r²SCAN run on Al5MnZr (space group P4/mmm) finished: resistivity–mean free path product along the worst axis = 39.6 ×10⁻¹⁶ Ω m²
r2SCAN+U run on V16RuTi7O32 (space group I-42m) finished: bulk modulus K = 181 GPa
r2SCAN+U+rVV10 run on LiCaMgFeO4 (space group P21/m) finished: shear modulus of elasticity = 40 GPa, Young modulus = 107 GPa
r2SCAN+D3(BJ) run on AlCu2BS4 (space group I-4) finished: calculated band gap = 2.16 eV
r²SCAN run on Ta4Li3CsO12 (space group Im-3) finished: conduction-band effective mass = 0.52 mₑ
r²SCAN run on Y3S2 (space group R-3m) finished: EFG tensor eigenvalue V_zz for S = 0.19 ×10²¹ V/m², S quadrupolar asymmetry parameter η_Q = 0.00, magnitude of the S quadrupole coupling constant = 0.326 MHz, highest NQR transition frequency for S = 0.163 MHz
r2SCAN+rVV10 run on Ag3SnSe2S2 (space group C2) finished: reflectance dip wavelength = 470 nm, reflectance at the dip minimum = 16 %
r2SCAN+rVV10 run on SrSAt (space group C2/m) finished: S 3p PDOS per atom integrated over occupied states = 4.9, centroid of the occupied S 3p PDOS (E_VBM = 0) = -2.44 eV, At 6p PDOS per atom integrated over occupied states = 5.7, centroid of the occupied At 6p PDOS (E_VBM = 0) = -1.07 eV
r²SCAN run on AgFeHf2 (space group P4/mmm) finished: EFG tensor eigenvalue V_zz for Ag = -4.46 ×10²¹ V/m², Ag quadrupolar asymmetry parameter η_Q = 0.00
PBEsol+SOC run on Fe5Pb (space group P4/mmm), spins alternating (110) planes finished: magnetic moment = 0.00 μB/atom
r²SCAN run on Sn4Pd (space group Ccce) finished: volume per atom = 24.1 Å3/atom [experiment: volume = 23.55 Å³/atom (diffraction)]
r²SCAN run on Sc4AsSe3 (space group Cmmm) finished: ΔE_f = -1.79 eV per atom
r²SCAN run on Ca2Ba (space group C2/m) finished: ΔE_f = 0.00 eV per atom
r²SCAN run on BiAg2Pd2 (space group C2/m) finished: EFG tensor eigenvalue V_zz for Pd = 3.52 ×10²¹ V/m², Pd quadrupolar asymmetry parameter η_Q = 0.97, magnitude of the Pd quadrupole coupling constant = 56.2 MHz, highest NQR transition frequency for Pd = 14.9 MHz, EFG tensor eigenvalue V_zz for Ag = 3.21 ×10²¹ V/m², Ag quadrupolar asymmetry parameter η_Q = 0.17
GGA-PBEsol run on Sn2SiGe2 (space group R3m) finished: near-Fermi-level density of states (DOS, window half-width ≈ 0.2 eV) = 0.122 states/eV per atom
r2SCAN+rVV10 run on AuAsAt (space group P-1) finished: volume per atom = 31.2 Å3/atom